Calculated properties

## NaInS₂ (sodium indium sulfide) [R3̄m]
PET-OMAD-S (machine-learned potential) results
αV/3 (300 K): 21.47 ×10⁻⁶ K⁻¹
heat-capacity-weighted average of the mode Grüneisen parameters at 300 K: 1.610
heat capacity Cp at 300 K: 96.44 J/(mol K)
absolute entropy at 298.15 K: 130.28 J/(mol K)

## La₄Si₃ (lanthanum silicide) [I4̄3d]
PBEsol, harmonic results
upper bound over lower bound of the lowest phononic bandgap from DFT-PBEsol (taken as 1 without a gap): 1.24
phonon zero-point energy (ZPE) with the PBEsol functional: 25.7 meV per atom
PBEsol vibrational entropy S_vib at 298 K: 273.0 J/(mol K)

## ordered Cd₀.₅Hg₀.₅S [P4̄m2]
PBEsol results
frequency of the lowest Γ-point optical mode (negative values denote imaginary frequencies): 34.00 cm^-1
αV/3 (300 K): 3.150 ×10⁻⁶ K⁻¹
heat-capacity-weighted average of the mode Grüneisen parameters at 300 K: 0.374
heat capacity Cp at 300 K: 46.66 J/(mol K)
absolute entropy at 298.15 K: 80.06 J/(mol K)

## α-titanium (Ti) [P6₃/mmc]
PBEsol results
frequency of the lowest Γ-point optical mode (negative values denote imaginary frequencies): 126.9 cm^-1
αV/3 (300 K): 7.456 ×10⁻⁶ K⁻¹
heat-capacity-weighted average of the mode Grüneisen parameters at 300 K: 1.105
heat capacity Cp at 300 K: 24.31 J/(mol K)
absolute entropy at 298.15 K: 31.73 J/(mol K)
experiment: linear thermal expansion coefficient 8.9 10⁻⁶/K (in-plane of sheet), Grüneisen parameter 1.2, heat capacity 25 J/(mol K) (298.15 K, evaluated compilation), standard entropy 30.63 J/(mol K) (α, 298 K)

## LiCu₂Al intermetallic [Fm3̄m]
PBEsol results
frequency of the lowest Γ-point optical mode (negative values denote imaginary frequencies): 135.7 cm^-1
αV/3 (300 K): 17.68 ×10⁻⁶ K⁻¹
heat-capacity-weighted average of the mode Grüneisen parameters at 300 K: 1.732
heat capacity Cp at 300 K: 90.76 J/(mol K)
absolute entropy at 298.15 K: 111.80 J/(mol K)

## geikielite (magnesium titanate) (MgTiO3) [R3̄]
PBEsol results
frequency of the lowest Γ-point optical mode (negative values denote imaginary frequencies): 223.6 cm^-1
αV/3 (300 K): 8.052 ×10⁻⁶ K⁻¹
heat-capacity-weighted average of the mode Grüneisen parameters at 300 K: 1.389
heat capacity Cp at 300 K: 92.90 J/(mol K)
absolute entropy at 298.15 K: 75.10 J/(mol K)
experiment: linear thermal expansion coefficient 9.2 10⁻⁶/K (313 to 673 K, commercial dielectric ceramic grade), heat capacity 91.88 J/(mol K) (298 K), standard entropy 74.52 J/(mol K) (298 K)

## NbBeB (niobium beryllium boride) [I4₁md]
PBEsol, quasi-harmonic to first order, at constant pressure results
Cp at 300 K (PBEsol): 48.6 J/(mol K)

## YCuSb₂ (yttrium copper antimonide) [P4/nmm], element: Sb
a learned potential, harmonic, at constant volume, on a structure that the potential relaxed and DFT didn't results
harmonic heat capacity at 298 K by a learned potential: 96.4 J/(mol K)

## CsCl-type cesium iodide (CsI) [Pm3̄m]
PET-OMAD-S (machine-learned potential) results
αV/3 (300 K): 44.09 ×10⁻⁶ K⁻¹
heat-capacity-weighted average of the mode Grüneisen parameters at 300 K: 1.774
heat capacity Cp at 300 K: 53.14 J/(mol K)
absolute entropy at 298.15 K: 123.18 J/(mol K)
experiment: linear thermal expansion coefficient 48 10⁻⁶/K (CsCl type, single crystal), Grüneisen parameter 2 (298.15 K, thermodynamic), heat capacity 52.2 J/(mol K), standard entropy 123.1 J/(mol K) (B2, 298.15 K)

## Sc3InN4 [I4/mmm]
PET-OMAD-S (machine-learned potential) results
absolute entropy at 298.15 K: 143.36 J/(mol K)

## CsCl-type CdLa [Pm3̄m], at 2 GPa
PBEsol results
αV/3 (300 K): 7.456 ×10⁻⁶ K⁻¹
heat-capacity-weighted average of the mode Grüneisen parameters at 300 K: 0.864
heat capacity Cp at 300 K: 51.04 J/(mol K)
absolute entropy at 298.15 K: 102.84 J/(mol K)

## defect chalcopyrite HgGa2Se4 [I-4]
PET-OMAD-S (machine-learned potential) results
frequency of the lowest Γ-point optical mode (negative values denote imaginary frequencies): 48.28 cm^-1
αV/3 (300 K): 9.912 ×10⁻⁶ K⁻¹
heat-capacity-weighted average of the mode Grüneisen parameters at 300 K: 0.667
heat capacity Cp at 300 K: 167.51 J/(mol K)
absolute entropy at 298.15 K: 280.70 J/(mol K)

## Sc2S3 [Fddd]
self-consistent phonons (a learned potential corrected by r2SCAN, on DFT's structure as the potential relaxed it when warm) results
onset temperature of phonon stability (SCPH, ML potential corrected to r²SCAN): 0.0 K
SCPH static frequency of the lowest cell-doubling phonon at 300 K with an r2SCAN-corrected MLIP: 50 cm^-1
static-limit frequency of the softest q = 0 optical phonon at 300 K from SCPH with a machine-learned force field corrected to r²SCAN: 80 cm^-1
static frequency of the softest supercell mode at 300 K from SCPH with an r2SCAN-corrected MLIP: 50 cm^-1
vibrational entropy at 300 K from SCPH with an r2SCAN-corrected machine-learning potential: 128.0 J/(mol K)
vibrational free energy F_vib at T = 300 K (SCPH, r²SCAN-corrected ML potential): 6.3 meV per atom
experiment: standard entropy 29.5 cal/(mol K) (298 K)

## ScZrSi₂ (scandium zirconium silicide) [P2₁/m]
PET-MAD, by thermodynamic integration results
Tm (universal MLIP): 2048 K
heat of fusion by a universal potential: 140.8 kJ/mol
volume change on fusion calculated with a universal interatomic potential: 6.8 %

## rock-salt KBr [Fm-3m]
PBEsol results
αV/3 (300 K): 39.70 ×10⁻⁶ K⁻¹
heat-capacity-weighted average of the mode Grüneisen parameters at 300 K: 1.601
heat capacity Cp at 300 K: 51.86 J/(mol K)
absolute entropy at 298.15 K: 96.24 J/(mol K)
experiment: linear thermal expansion coefficient 38.5 10⁻⁶/K (rocksalt), Grüneisen parameter 1.43 (adiabatic decompression), heat capacity 52.3 J/(mol K) (300 K), standard entropy 95.9 J/(mol K) (298.15 K, evaluated compilation)

## AsFe₂S₃ [Pm], double counting: fixed, kelvin: 600
PBEsol+DMFT at 600 K with a fixed double counting results
relative DMFT spectral weight of the magnetic ions at the poorer gap edge (taken as 0 for no gap or a gap set by a wide band): 0.0 %
electronic heat capacity coefficient by DMFT: 18.6 mJ/(mol K²)